Computed values

1. IrGa5 [I4/mcm]: DFT-r2SCAN Fermi-level DOS projected onto Ir 5d orbitals (per eV per Ir atom) 0.21, Fermi-level DOS projected onto Ga 4s orbitals (per eV per Ga atom) 0.071, Fermi-level DOS projected onto Ga 4p orbitals (per eV per Ga atom) 0.26
2. Al5NP3As [R3m, rhombohedral]: DFT-r2SCAN electron band mass 0.23 m_e
3. Ti2AsSe2 [R-3m, rhombohedral]: r2SCAN+rVV10 lightness in the CIE L*a*b* color space 67, a* value 1, yellowness (b*) -5, C*ab 5
4. IrRhNiV [Pmmm, orthorhombic]: r2SCAN + SOC spin-only saturation magnetization μ₀M_s 0.14 T
5. Zr0.25Y0.75B12 [Fm-3m, cubic], random alloy: DFT-r2SCAN mean separation between nearest-neighbor zirconium and boron atoms 2.76 Å, mean separation between nearest-neighbor yttrium and boron atoms 2.78 Å
6. V4AgTe8 [F-43m, cubic]: r2SCAN+rVV10 cell volume per atom 26.0 A^3/atom
7. anti-Th3P4-type Gd4Sb3: r2SCAN+rVV10 incompressibility 69 GPa
8. GeCl4 [P2_1/c, monoclinic]: r2SCAN+rVV10 conduction-band effective mass along the [101] axis 1.1 m_e, electron m* (∥ b) 1.7 m_e, conduction-band effective mass along the [10−1] axis 1.7 m_e
9. SnZrI6 [P-31c, trigonal]: r2SCAN+rVV10 mass density 4.89 g/cm³, energy relative to competing phases -16 meV atom⁻¹, cohesive energy per atom 3.12 eV per atom
10. PtCoO2(0001) [R-3m] contact to Al2O3(0001) [R-3c]: r2SCAN+rVV10 with HSE06 band edges (remark: this method failed a lab check: a barrier's change between two metals on one substrate) Schottky barrier height for electrons 3.27 eV, Schottky barrier height for holes 4.92 eV
11. Ti(10-11) [P6_3/mmc]/PtF4(010) [Fdd2] interface: r2SCAN+rVV10 closest atomic contact across the interface 1.81 Å
12. RuCoCaGe2 [I-4m2, tetragonal]: DFT-HSE06 frequency of the lowest Γ-point optical mode (negative values denote imaginary frequencies) 149.7 1/cm
13. PbGe4O9 [C2]: DFT-HSE06 electronic part of the relative permittivity (εel) 3.53, refraction index 1.88, double refraction 0.070, electronic zero-frequency reflectivity R(0) 0.093, electronic polarizability volume 19.5 Å³ per formula unit; vs experiment: PbGe4O9 (otjisumeite): refractive index = 1.92 (single crystal, at 589 nm, least principal value)
14. CoCa2Si2 [C2/m, monoclinic]: DFT-r2SCAN Bader partial charge averaged over Ca sites 1.32 e, Bader partial charge averaged over Co sites -0.65 e, Bader partial charge averaged over Si sites -1.00 e
15. MoB2(10-14) [R-3m]/BaTiO3(210) [P4mm] interface: r2SCAN+rVV10 (remark: this method failed a lab check: work of separation) work of interfacial separation 1.62 J/m²
16. C16H12F5NO2 [P21]: r2SCAN+rVV10 cell volume per atom 9.7 A^3/atom
17. Ni2BaP2 [I4/mmm, tetragonal], under 3 GPa pressure: AM05 electronic density of states near the Fermi level (within about 0.2 eV) 0.719 states/eV per atom
18. EuCa2SbBr3 [P4/mmm, tetragonal]: r2SCAN+rVV10 Bader partial charge averaged over Ca sites 1.50 e, Bader partial charge averaged over Eu sites 1.43 e, Bader partial charge averaged over Sb sites -1.93 e, Bader partial charge averaged over Br sites -0.83 e
19. GaV(BO3)2 [R-3]: DFT-HSE06 computed band gap 3.54 eV
20. AgRuZr2 [P4/mmm, tetragonal]: DFT-r2SCAN computed band gap 0.00 eV
21. C26H36B10O8 [P-1]: r2SCAN+rVV10 cell volume per atom 8.6 A^3/atom
22. Li3PO4 [Pnma, orthorhombic], +1% isotropic strain within the (010) plane: PET-OMAD-S (machine-learned potential) (remark: without LO-TO splitting) highest optical phonon frequency at Γ 1109 1/cm; vs experiment: unstrained Li3PO4 (Pnma): highest zone-centre phonon = 1153 cm⁻¹ (powder, infrared absorption)
23. 2H-Ge, +1.2% isotropic strain within the (11-20) plane: Tersoff (force field) (remark: without LO-TO splitting) highest optical phonon frequency at Γ 327 1/cm; vs experiment: unstrained Ge (4-layer polytype, P63/mmc): highest zone-centre phonon = 299 cm⁻¹ (powder, Raman)
24. CrYF6 [C2/m, monoclinic]: r2SCAN+U+rVV10 main component Vzz of the EFG tensor at Y 13.0 ×10²¹ V/m², electric field gradient asymmetry η at the yttrium nucleus 0.53, main component Vzz of the EFG tensor at Cr 1.63 ×10²¹ V/m², electric field gradient asymmetry η at the chromium nucleus 0.60, unsigned quadrupole coupling constant (QCC) of Cr 5.91 MHz, highest Cr NQR frequency 3.13 MHz